compound & space group & case & theory & remark & result & experimental value \\
\hline
cubic Y2O3 & Ia-3 & Al on Y's site next to Ge on Y's site & HSE & some electrons of Al_Y–Ge_Y(-3) may be the host's own; some electrons of Ge_Y(-3) may be the host's own & binding energy (positive if they attract) (Al_Y(0) + Ge_Y(-3) → Al_Y–Ge_Y(-3)) 0.53 eV & - \\
ScPdAu & I4mm & - & r²SCAN & - & wavelength (dip in reflectance) 640 nm; reflectance (dip in reflectance) 26 % & - \\
AcSF & #129 & N_S defect & r2SCAN with HSE06 band edges & further charges may be stable & transition level below conduction band (+3/+2) 2.80 eV; transition level above valence band (+2/0) 1.46 eV; transition level below conduction band (+2/0) 1.46 eV; transition level above valence band (0/-1) 1.60 eV; transition level below conduction band (0/-1) 1.32 eV & - \\
Pb3Sn2GeTe6 & #12 & - & r2SCAN+rVV10 & - & field gradient Vzz (Sn) 0.61 ×10²¹ V/m²; field gradient's asymmetry (Sn) 0.24; field gradient Vzz (Ge) -0.76 ×10²¹ V/m²; field gradient's asymmetry (Ge) 0.06; quadrupole coupling size (Ge) 3.60 MHz; highest NQR line (Ge) 0.600 MHz & - \\
La2O2Te (101)/HfSe3 (101) stack, fit 2 & - & - & r2SCAN+rVV10 with HSE06 band edges & - & valence offset (film less substrate) -0.193 eV; conduction offset (film less substrate) 1.60 eV & - \\
MnNiRhSn & #119 & - & r²SCAN & - & wavelength (dip in reflectance) 400 nm; reflectance (dip in reflectance) 38 % & - \\
Ca2MgZn2 & #15 & - & r²SCAN & - & quadrupole coupling size (Mg) 2.85 MHz; highest NQR line (Mg) 0.763 MHz; field gradient Vzz (Zn) 2.03 ×10²¹ V/m²; field gradient's asymmetry (Zn) 0.71; quadrupole coupling size (Zn) 5.98 MHz; highest NQR line (Zn) 1.66 MHz & - \\
Sr3CaPtO6 & R-3c & - & r²SCAN & - & hole Frohlich coupling 3.58; hole polaron binding 187 meV; hole polaron mass 3.9 m_e; mean longitudinal polar phonon 50 meV & - \\
InTiF4 & C2/c & - & HSE & - & theoretical band gap 3.00 eV & - \\
InAl3BAs5 & #160 & (11-20) surface, 7.9 Å thick & DFT-LDA & - & surface ionization energy 5.33 eV & - \\
Co3TeO6 & #15 & - & r2SCAN+U & - & mean electron mass 0.41 m_e & - \\
YHfNi2P2 & P63/mmc & - & r²SCAN & - & electrons per atom (filled shells, P 3p) 3.9; band centre from the Fermi level (filled shells, P 3p) -4.48 eV & - \\
LiZn(SO4)F & Pnma & - & r²SCAN & - & electron mass (along b) 0.41 m_e; electron mass (along a) 0.61 m_e; electron mass (along c) 0.65 m_e & - \\
Sc5Si2Sb & #140 & - & r²SCAN & - & site moments (Sb) -0.05 μB & - \\
PrAgSn & P63mc & - & HSE & - & undoped conductivity over relaxation time (a, 300 K) 70 ×10¹⁸ per Ω m s; undoped conductivity over relaxation time (a, 600 K) 71 ×10¹⁸ per Ω m s; undoped conductivity over relaxation time (a, 900 K) 72 ×10¹⁸ per Ω m s; undoped conductivity over relaxation time (c, 300 K) 25 ×10¹⁸ per Ω m s; undoped conductivity over relaxation time (c, 600 K) 27 ×10¹⁸ per Ω m s; undoped conductivity over relaxation time (c, 900 K) 30 ×10¹⁸ per Ω m s & - \\
ZrCuZnSn & #47 & - & r²SCAN & - & states at the Fermi level per eV per atom of its element (Zr 4d) 0.87; states at the Fermi level per eV per atom of its element (Cu 3d) 0.096; states at the Fermi level per eV per atom of its element (Zn 3d) 0.009; states at the Fermi level per eV per atom of its element (Sn 5s) 0.003; states at the Fermi level per eV per atom of its element (Sn 5p) 0.12 & - \\
Mg2PbSiP4 & #82 & - & strained cells' stresses (r2SCAN) & - & longitudinal modulus, as AMSET was given it 107 GPa & - \\
In2SiF6 & #69 & - & r2SCAN+rVV10 & - & energy above hull 0.0 meV/atom; cohesive energy 4.49 eV/atom; density 4.35 g/cm³ & - \\
CsMoTcO7 & Pnnm & - & r2SCAN+U+rVV10 & - & density 4.71 g/cm³; energy above competing phases 29 meV/atom & - \\
Mg2Pt4Pd2B & #139 & (101) surface, 13.9 Å thick & HSE & doubtful & density of states within about 0.2 eV of the Fermi level 0.274 states/eV per atom & - \\
Sr2Ni(SeO3)3 & #2 & - & r2SCAN+U & - & field gradient Vzz (Ni) 2.42 ×10²¹ V/m²; field gradient's asymmetry (Ni) 0.61; quadrupole coupling size (Ni) 9.48 MHz; highest NQR line (Ni) 5.03 MHz & - \\
ZnHgSSe & #156 & -4.5% (10-10) biaxial strain & evGW0@r2SCAN & - & theoretical smallest direct gap 1.149 eV & - \\
Cd2Zn3Se3Te2 & #160 & - & SevenNet-0 (machine-learned potential) & - & elastic constant C44 13.09 GPa; Poisson's ratio (Hill average) 0.347; longitudinal speed of sound in a polycrystal 3.460 km/s; transverse speed of sound in a polycrystal 1.673 km/s; elastic Debye temperature 183.4 K & - \\
NaSb & #14 & - & AM05 & - & lattice constant a 6.756 Å; lattice constant b 6.359 Å; lattice constant c 12.446 Å; cell angle β 117.36 degrees & a = 6.8, b = 6.34, c = 12.48 Å (experimental cell quoted from Crystal Structures 1, on the paper's own axes) \\
Ti8Al4C3O & #164 & - & r²SCAN & - & elastic constant (C11) 314 GPa; elastic constant (C12) 65.2 GPa; elastic constant (C13) 77.4 GPa; elastic constant (C33) 289 GPa; elastic constant (C44) 119 GPa; elastic constant (C14) -5.4 GPa & - \\
NaCuPaS3 & Cmcm & - & r²SCAN & - & energy above hull 14 meV/atom; cohesive energy 4.82 eV/atom; density 5.18 g/cm³; formation energy with spin-orbit coupling -1.444 eV/atom & - \\
Rb2MgCl2Br2 & #139 & (100) surface, 10.0 Å thick & HSEsol & - & theoretical smallest direct gap 5.100 eV & - \\
Ba3SrIrO6 & R-3c & - & r²SCAN & - & rms displacement along one axis at 0 K (Ba) 0.036 Å; rms displacement along one axis at 0 K (Sr) 0.038 Å; rms displacement along one axis at 0 K (Ir) 0.027 Å; rms displacement along one axis at 0 K (O) 0.059 Å & - \\
rutile NbO2 & P42/mnm & at 2.5 GPa & HSE & without LO-TO splitting & top optical phonon 672 cm-1 & - \\
Ag2WO4 & #34 & using the r²SCAN-relaxed structure & mBJ & - & theoretical band gap 2.68 eV & optical gap = 3.22 eV (at an unstated temperature, on a commercial sample) \\
MgS2 & Pa-3 & at 600 K & r²SCAN & - & frequency below which heat is carried in 100 nm grains (50%) 111 cm-1; frequency below which heat is carried in 100 nm grains (90%) 218 cm-1 & - \\
Cs8Ga27Sb19 & R3 & wavelength: 670, thickness: 2000, diameter: 20, bias: 3, gap: HSE06, bands: semilocal & AMSET (on r2SCAN's bands) & - & mobility of electrons in the photodiode 75.3 cm²/(V s); mobility of holes in the photodiode 59.8 cm²/(V s) & - \\